Values from experiment

BaSe (cubic, Fm-3m, Z = 4, 298 K) | measured | unit-cell volume 287.5 Å³
PbS (rock salt, Fm-3m, 8 atoms per cell, 298 K) | measured | unit-cell volume 212.8 Å³
PH6NO2 (Cmme, Z = 4, 173 K, diffraction) | measured | unit-cell volume 342.1 Å³
TbC3O5N9H2 (Fmm2, Z = 4, 296 K, diffraction) | measured | unit-cell volume 1076 Å³